- SnSi₅C₆ (P3m1, #156): PBEsol cell volume per atom 11.2 Å^3/atom
- CoMn (P3m1): MACE-MPA-0 (machine-learned potential) cell volume per atom 10.8 Å^3/atom
- CsAuSb2 (C2/m): r2SCAN+rVV10 cell volume per atom 36.5 Å^3/atom
- CsReCl₄ (Ama2, #40): r2SCAN+rVV10 cell volume per atom 28.8 Å^3/atom
- Ta2InSe2S2 (Imm2): PET-OMat-S (machine-learned potential) cell volume per atom 23.4 Å^3/atom
- MgGe₂Zn₄O₇ (R3m, #160): r²SCAN cell volume per atom 13.0 Å^3/atom
- CaLa2Cu3 (P4/mmm): r²SCAN cell volume per atom 23.6 Å^3/atom
- aluminum sulfide (Pnma, #62): r²SCAN cell volume per atom 20.7 Å^3/atom
- SrAu₃Ag₂ (P6/mmm, #191): r²SCAN cell volume per atom 21.3 Å^3/atom
- Pb5Cu(SeO3)4Cl4 (C2/c): r2SCAN+U cell volume per atom 18.1 Å^3/atom [measured: volume 18.39 Å³/atom (diffraction)]
- Na4NiPdC12 (P4/mmm): HSE06 cell volume per atom 15.3 Å^3/atom
- RbKHgZnAs₂ (P3m1, #156): r2SCAN+rVV10 cell volume per atom 28.7 Å^3/atom
- C₁₀H₁₆Cl₄Se (C2/c, #15): r2SCAN+rVV10 cell volume per atom 10.4 Å^3/atom
- CeSiI (P-3m1): r2SCAN+rVV10 cell volume per atom 29.3 Å^3/atom
- SrCo₃O₆ (C2, #5): r2SCAN+U cell volume per atom 11.9 Å^3/atom
- CdAl₄O₇ (C2/c, #15): r²SCAN cell volume per atom 12.2 Å^3/atom